{"formula": "chalcopyrite CuGaTe2", "sg": "I-42d", "xc": "the RPA on the volume (on PBEsol's orbitals)", "volume in the random-phase approximation [Å³/atom]": 27.20}
{"formula": "MoPAs", "sg": "#8", "xc": "SevenNet-0 (machine-learned potential)", "G_H [GPa]": 39.33, "E_Hill [GPa]": 108.0, "Poisson's ratio (Hill)": 0.372, "polycrystalline longitudinal sound velocity [km/s]": 5.250, "polycrystalline transverse sound velocity [km/s]": 2.367, "Debye temperature derived from elastic moduli [K]": 315.9}
{"formula": "ZrSnS2Se2", "sg": "#6", "case": "atomically thin sheet, number of layers: 3", "xc": "PET-OMat-S+D3(BJ) (machine-learned potential)", "cleaving energy [J/m²]": 0.39}
{"formula": "Ru2Al3", "sg": "#139", "xc": "LAK", "volume per atom [Å³/atom]": 13.8}
{"formula": "PdPb2", "sg": "#225", "xc": "r2SCAN", "bulk modulus of elasticity [GPa]": 71, "shear elastic modulus [GPa]": 15, "Young's modulus [GPa]": 42}
{"formula": "Nb2CS MAX phase", "xc": "LDA", "density of states within about 0.2 eV of the Fermi energy [states/eV per atom]": 0.419}
{"formula": "LiGaGeO4", "sg": "#91", "case": "(1 1 0) facet", "xc": "r²SCAN+rVV10", "surface ionization potential (semilocal DFT) [eV]": 6.89, "surface electron affinity χ from a semilocal functional [eV]": 3.24}
{"formula": "Lu2(O2)F4", "sg": "#2", "xc": "r2SCAN", "theoretical density [g cm⁻³]": 6.99, "decomposition energy (negative if stable) [meV/atom]": 196, "cohesive energy [eV atom⁻¹]": 5.80}
{"formula": "Fe3P", "sg": "I-4", "case": "transition: Curie", "xc": "PBE force theorem", "paramagnetic Curie temperature θ_p (force theorem) [K]": 1299, "force-theorem magnon bandwidth [meV]": 526, "spin-wave stiffness D from the magnetic force theorem [meV Å²]": 270, "observed": "Curie-Weiss temperature = 781 K"}
{"formula": "Zr4RhCu", "sg": "#97", "xc": "r2SCAN", "theoretical density [g cm⁻³]": 7.62, "decomposition energy (negative if stable) [meV/atom]": -6, "cohesive energy [eV atom⁻¹]": 5.71, "DOS at E_F [per eV per atom]": 1.07}
{"formula": "V3Re", "sg": "#223", "xc": "PBE", "volume per atom [Å³/atom]": 13.9}
{"formula": "perovskite LaTaON2", "sg": "#74", "xc": "r2SCAN", "theoretical density [g cm⁻³]": 9.17, "decomposition energy (negative if stable) [meV/atom]": 48, "cohesive energy [eV atom⁻¹]": 7.06}
{"formula": "MgSc3B8", "sg": "P6/mmm", "xc": "PET-OMAD-S (machine-learned potential)", "Debye temperature derived from elastic moduli [K]": 1062}
{"formula": "Li3MgTaO5", "sg": "P-1", "xc": "r2SCAN", "self-trapping energy of the electron polaron [eV]": 1.16, "self-trapped electron level depth [eV]": 2.60, "Ta-centered electron polaron level depth [eV]": 2.60}
{"formula": "Li3Sb", "sg": "Fm-3m", "case": "+1.8% shear strain between [001] and [110]", "xc": "HSE06@PBE", "calculated minimum vertical band gap [eV]": 2.972, "observed": "Li3Sb (Fm-3m): smallest direct gap = 3.1 eV (film, optical)"}
{"formula": "Ag3VS4", "sg": "P-43m", "xc": "r2SCAN", "calculated smallest valence-to-conduction band separation at the same k-point [eV]": 1.05}